Sc₈AsSe₃S₄ (space group R-3m, No. 166) by r²SCAN -> interband contribution to ε2 at 3 eV 3.7, interband contribution to ε2 at 5 eV 7.5
SrCuAg (space group P-6m2, No. 187) by r²SCAN (remark: metallic, and in good metals electrons carry most of the heat) -> electron thermal conductivity ke at 300 K (WF law) 86 W/mK, B/G ratio 2.35, longitudinal wave velocity 3.53 km/s, transverse sound velocity 1.84 km/s, mean sound velocity vm 2.06 km/s, Debye temperature θD 211 K, minimum lattice thermal conductivity 0.48 W/mK
BaBiBS₄ (space group C2/m, No. 12), Sn substituting for Bi, under the most favorable growth conditions for the defect by r2SCAN with HSE06 band edges (remark: further charges may be stable) -> formation energy in the +1 charge state with the Fermi level at the valence band maximum -0.81 eV, formation energy in the -1 charge state with the Fermi level at the valence band maximum 1.54 eV
PrGaTeO₆ (space group P-31c, No. 163) by r2SCAN shifted to the HSE06 gap (remark: 4f levels left out) -> energy at which direct absorption first reaches 1 per micrometre 5.65 eV, computed offset of the absorption onset above the band gap 0.41 eV, energy at which direct absorption first reaches 10 per micrometre 6.01 eV, α_dir(589 nm) 0.00 per μm, limiting efficiency of a 0.5-micrometre-thick solar cell based on the direct absorption spectrum 0.0 %
InGa4N5 (space group I-4) by HSE06 -> computed minimum direct energy gap 2.35 eV, crystal density 6.36 g/cm3, energy above the lowest-energy combination of other phases 46 meV/atom [experimental value: InGa4N5 (alloy, P63mc): band gap = 2.58 eV (film, 51 nm, band-edge photoluminescence peak)]
(10-10)-oriented SrMg₂Bi₂ surface (space group P-3m1, No. 164), terminated by a half-occupied layer of Sr over MgBi, from the bulk band edges by r2SCAN+rVV10 -> E_vac − E_VBM 3.13 eV
Y2Cu2Sn (space group Cmmm) by r²SCAN -> reflectance at 450 nm 46 %, reflectance at 550 nm 43 %, reflectance at 633 nm 48 %, reflectance at 650 nm 50 %
C₂INO (space group P-1, No. 2), lattice fixed to that of C₂BrNO by rVV10 -> lowest ω_opt(Γ) (< 0 if imaginary) 38.94 1/cm